The measured first ionization potential of H is 13.60 eV. The element He has a first ionization potential of 24.59 eV. The first ionization potential of the Li atom is 5.39 eV. The first ionization potential of Be is 9.32 eV.